Calculated properties

[r2SCAN] V4GeC2S [P-6m2, hexagonal]: spectral width of the indefinite-permittivity range = 0.00 eV, average interband contribution to Im(ε) in the 800–2500 nm range = 50
[PBEsol] ScRhSe [F-43m, cubic]: G_Hill = 40.53 GPa, aggregate Young's modulus Y (VRH) = 109.9 GPa, elastic stiffness c11 = 171.9 GPa, elastic stiffness c12 = 105.0 GPa, elastic stiffness c44 = 46.07 GPa, Voigt-Reuss-Hill Poisson ratio ν_VRH = 0.356
[r2SCAN] Sc3Ni8Sb [R3m, rhombohedral]: N_3d(EF) of Sc in states/(eV·Sc atom) = 0.42, N_3d(EF) of Ni in states/(eV·Ni atom) = 0.72, N_5s(EF) of Sb in states/(eV·Sb atom) = 0.025, N_5p(EF) of Sb in states/(eV·Sb atom) = 0.55
[r2SCAN+rVV10] C12H13CdCl2N5 [P-1, triclinic]: distance to the convex hull = 217 meV/atom, cohesive energy per atom = 4.71 eV/atom, ρ_calc = 1.97 g/cm3
[r2SCAN] LaPtGe [P-6m2, hexagonal]: N_5d(EF) of La in states/(eV·La atom) = 0.66, N_4f(EF) of La in states/(eV·La atom) = 0.12, N_5d(EF) of Pt in states/(eV·Pt atom) = 0.37, N_4s(EF) of Ge in states/(eV·Ge atom) = 0.025, N_4p(EF) of Ge in states/(eV·Ge atom) = 0.91
[r2SCAN] BaMg6Zn6 [Immm, orthorhombic]: elastic stiffness constant C11 = 108 GPa, elastic stiffness constant C12 = 25.8 GPa, elastic stiffness constant C13 = 21.6 GPa, elastic stiffness constant C22 = 99.9 GPa, elastic stiffness constant C23 = 16.4 GPa, elastic stiffness constant C33 = 115 GPa
[r2SCAN] CaPd3Si2 [P6/mmm, hexagonal]: 400–700 nm absorption cross section per volume of a sphere in water in the small-particle limit = 24 μm²/μm³, 700–1350 nm absorption cross section per volume of a sphere in water in the small-particle limit = 6.8 μm²/μm³
[r2SCAN] Mg3Cu8Sn [R3m, rhombohedral]: density of states at the Fermi level = 0.38 per eV per atom
[r2SCAN] Na3VOS3 [Cmc21]: volume per atom = 21.0 Å3/atom; vs experimental value: volume = 21.18 Å³/atom (diffraction)
[r2SCAN+rVV10] Tl4CeBi3S8 [R-3m, rhombohedral]: distance to the convex hull = 0.0 meV/atom, cohesive energy per atom = 3.67 eV/atom, ρ_calc = 7.05 g/cm3, formation energy per atom including spin-orbit coupling = -0.698 eV/atom
[r2SCAN] V3RuRh4 [Amm2]: Vzz(Ru) = -2.48 ×10²¹ V/m², (Vxx − Vyy)/Vzz at the Ru site = 0.45, Ru quadrupolar coupling constant CQ (absolute value) = 27.5 MHz, highest Ru NQR frequency = 7.96 MHz
[PBEsol+U] K2NiF4-type La2NiO4: ε∞ = 5.44, ionic dielectric constant = 44.4, index of refraction (n) = 2.33, optical anisotropy Δn = 0.114, normal-incidence reflectance below the band gap = 0.160, electronic part of the polarisability (αel) = 13.2 Å³ per formula unit
[r2SCAN+rVV10] C7H6N4Zn [C2/c]: n(Zn 3d) per atom summed over filled states = 9.9, normalized first moment of the occupied Zn 3d projected density of states about the VBM = -5.12 eV, n(C 2p) per atom summed over filled states = 2.8, normalized first moment of the occupied C 2p projected density of states about the VBM = -4.63 eV, n(N 2p) per atom summed over filled states = 3.5, normalized first moment of the occupied N 2p projected density of states about the VBM = -4.28 eV
[HSE06+D3(BJ)] CuAgAl2C2O2Cl8 [P1, triclinic], under uniaxial strain of -0.75% in the [010] direction: calculated energy gap = 5.44 eV
[r2SCAN] Ba3Sr2LaTi6H6O12 [P-6m2, hexagonal] (remark: the magnetic order is undecided): largest atom-resolved magnetic moment = 0.65 μ_B, magnetisation μ0M = 0.00 T, spin polarization ratio at the Fermi energy (absolute value) = 0.00 %
[r2SCAN] K3Ca2TcO6 [C2/m, monoclinic]: distance to the convex hull = 11 meV/atom, cohesive energy per atom = 4.71 eV/atom, ρ_calc = 3.70 g/cm3
[r2SCAN+rVV10 with HSE06 band edges] R-3m SrNiF6(10-10) on P42/mnm SnO2(110): valence band offset Ev(film) − Ev(substrate) = -2.36 eV, conduction band offset Ec(film) − Ec(substrate) = -1.38 eV
[r2SCAN + spin-orbit coupling] Sc2O2Te [I4/mmm], electrons (remark: The undoped crystal's own electrons and holes change the coefficient by 10 μV/K or more up to 10¹⁸ per cm³ at 300 K, up to 10²⁰ at 600 K and up to 10²⁰ at 900 K, and the second set's often at heavier doping and lower temperature too. Those values, of which some even have their sign reversed, hang on the gap, and on giving electrons and holes the same relaxation time. r2SCAN usually makes a gap too narrow. HSE06 gives these bands a gap of 0.55 eV): maximum power factor per unit relaxation time (PF/τ) at 300 K = 10 ×10¹⁰ W/(m K² s), maximum power factor per unit relaxation time (PF/τ) at 600 K = 20 ×10¹⁰ W/(m K² s), maximum power factor per unit relaxation time (PF/τ) at 900 K = 28 ×10¹⁰ W/(m K² s)
[r2SCAN] Y3IrAg2 [Cmmm, orthorhombic]: reflectivity for light of wavelength 450 nm = 36 %, reflectivity for light of wavelength 550 nm = 43 %, reflectivity for light of wavelength 633 nm = 51 %, reflectivity for light of wavelength 650 nm = 51 %
[r2SCAN] Ti2VAl [P42/mmc, tetragonal]: E_f = -0.21 eV/atom
[r2SCAN] Hf5TaC6 [C2/m, monoclinic]: N(EF) including spin-orbit coupling = 0.16 per eV per atom, cohesive energy per atom with spin-orbit coupling (SOC) = 7.99 eV/atom
[r2SCAN] Y8ZnAl2 [C2/m, monoclinic]: T_MFA = 50 K, Weiss temperature = 48 K
[r2SCAN+rVV10 shifted to the HSE06 gap] CeUH2Br4 [P-6m2, hexagonal]: ordinary refractive index at 589 nm = 2.09, index of refraction along c at a wavelength of 589 nm = 1.98
[r2SCAN] Zr5Sn3N [P63/mcm]: imaginary dielectric function ε2 (interband only) at 0.5 eV = 34, imaginary dielectric function ε2 (interband only) at 0.75 eV = 28, imaginary dielectric function ε2 (interband only) at 1 eV = 23, imaginary dielectric function ε2 (interband only) at 1.25 eV = 18, imaginary dielectric function ε2 (interband only) at 1.5 eV = 21, imaginary dielectric function ε2 (interband only) at 2 eV = 17
[r2SCAN] AuGa2 [Fm-3m], Au 4f core level, reference: gold, in space group 225: binding energy relative to the Fermi level = 85.46 eV, core-level shift = 1.46 eV, initial-state core-level shift = 1.46 eV, screening correction to the initial-state core-level shift = 0.00 eV
[r2SCAN] BaGaO(BO3) [Pccn]: me* = 0.53 m0
[r2SCAN+U] IrV3O9 [C2/c, monoclinic]: bulk modulus = 47 GPa
[r2SCAN] Ti5Fe4Ni [P4/mmm]: E_f = -0.25 eV/atom
[HSE06] zinc-blende GaAs [F-43m, cubic], Se_As defect: total magnetic moment in charge state +1 = 0 μ_B
[r2SCAN+rVV10] GeAsP [P21, monoclinic], 300 K: lattice thermal conductivity κL of an individual 100 nm crystallite along the a axis = 7.3 W m-1 K-1, lattice thermal conductivity along the b axis within a single 100 nm grain = 8.3 W m-1 K-1, single-grain lattice thermal conductivity κl (c axis, 100 nm grain) = 1.4 W m-1 K-1
[r2SCAN] LaNi3AuGa [P2/m, monoclinic]: N(EF) including spin-orbit coupling = 0.62 per eV per atom
[HSE06+BSE] Sc2Al3BN6 [R3, rhombohedral]: binding energy E_bind of the lowest momentum-direct exciton = 0.584 eV, optical gap (lowest bright exciton) = 4.143 eV, index of refraction at 589 nm (excitons included) = 2.496